Simulation summary

[PBE+D3(BJ)] copper(II) selenide (P4/nmm, #129), freestanding sheet, layer count 1: cleavage energy Ecl = 0.78 J/m2
[r2SCAN] LiBeH₃ (C2/c, #15): V/N = 7.8 Å³ per atom [experimental value: LiBeH3 (Pnma): volume = 6.30 Å³/atom (diffraction)]
[derived from G0W0@r2SCAN (with r2SCAN's spin-orbit coupling added)] hexagonal sodium antimonide: computed abs(Eg(G0W0+SOC) − 0.8 eV) = 0.53 eV
[LDA] γ-gallium selenide, freestanding sheet, layer count 1: cleavage energy Ecl = 0.15 J/m2
[HSEsol] 4H-zinc sulfide (P6₃mc, #186), initial symmetry P63mc: computed band-gap energy = 3.37 eV [experimental value: band gap = 3.85 eV (4H)]
[r2SCAN] HfTa3Al2C2 (P3m1): lowest zone-centre optic mode frequency (negative when imaginary) = 63.29 cm-1
[r2SCAN] MgMn₂N₂ (C2/m, #12): theoretical density = 5.14 g cm⁻³, ΔE vs. competing phases = -6 meV per atom, atomization energy per atom = 4.25 eV/atom, density of states at the Fermi level = 0.23 per eV per atom
[PBEsol] YRh₂Si₂ (I4/mmm, #139): smallest principal value of the phonon-limited resistivity tensor at 300 K = 11.12 micro-ohm cm, ratio of the resistivity along the least conductive direction to that along the most conductive = 2.16, phonon contribution to the electrical resistivity at 77 K (Ziman formula) = 2.12 micro-ohm cm, phonon-limited (1/ρ)(dρ/dT) at T = 300 K = 0.39 % per K, electron mean free time in the Drude model at 300 K = 15.3 fs, PBEsol plasma energy = 4.31 eV